Simulation summary

DFT-PBEsol run on AlGa2Sb3 (space group Imm2) (remark: without LO-TO splitting) finished: highest-frequency Γ mode without LO–TO splitting = 314 cm⁻¹
DFT (LDA) run on hexagonal CdTe finished: hole effective mass (harmonic mean over directions) = 0.146 m_e; vs measured: CdTe (zincblende, F-43m): hole mass 0.66 m_e
VASP (PBEsol) run on beryllium-doped GaAs with a dopant concentration of 10^18.35 cm⁻³, annealed at 575 °C after growth at 575 °C, an anion share of 0.5 and a hydrogen partial pressure of 10^−0.5 bar (remark: an upper limit) finished: log10 of the compensating charge density in e/cm³ = 12
DFT-PBE run on InPtEu (space group Pnma) finished: cell volume per atom = 24 Å3/atom
hybrid DFT (HSE06) run on Cu2SrS2 (space group I4/mmm) finished: calculated largest gap near E_F = 2.011 eV, calculated E_LUMO − E_HOMO = 2.011 eV
DFT (LDA) run on AlGaAsSb (space group P3m1), O replacing As (O_As) (next to 4 Al), 25% O finished: calculated E_LUMO − E_HOMO = 0.000 eV
PET-OMat-S (machine-learned potential) run on Co3NiSi8 (space group Cmmm), +2% uniaxial strain along [100] finished: total energy per atom referenced to zero strain = 2.659 meV per atom, longitudinal stress in uniaxial tension (+) or compression (−) = 3.364 GPa
G₀W₀@r²SCAN run on LiInGeO4 (space group Pnma) finished: calculated G₀W₀ quasiparticle band gap = 5.12 eV
PET-OMat-S (machine-learned potential) run on 3R-CaSi2 (space group R-3m), +1.2% uniaxial strain along [1-100] finished: cell volume per atom = 23 Å3/atom; vs measured: unstrained CaSi2 (P-3m1): volume 22.25 Å³/atom (diffraction)
G0W0 with spin-orbit coupling run on Si6IBr2 (space group C2/m) finished: calculated band-gap energy = 1.9 eV
a fit to the RPA's screening (on r²SCAN's bands) run on Ti5La5NaO18 (space group R3) finished: screening wavenumber = 1.44 Å⁻¹
DFT (r2SCAN) run on WUBaO7 (space group Cmcm) finished: formation energy = -2.9 eV per atom
DFT (r2SCAN) run on AuNaTe (space group Cmcm) finished: calculated band-gap energy = 1.8 eV
PET-MAD-S 1.6 (machine-learned potential) run on Al2GaN3 (space group I-4m2) finished: mean κ_lat (T = 300 K) = 129.5 W m-1 K-1, κ_lat ⊥ c at 300 K = 149.9 W m-1 K-1, directionally averaged lattice thermal conductivity at 300 K without isotope scattering = 135.9 W m-1 K-1
optB88-vdW run on hcp Re (space group P63/mmc), at 2.5 GPa finished: cell volume per atom = 15 Å3/atom; vs measured: Re (P63/mmc) at ambient pressure: volume 14.71 Å³/atom (diffraction)
DFT (LDA) run on 3R-InCuO2 finished: calculated E_g (direct) = 0.715 eV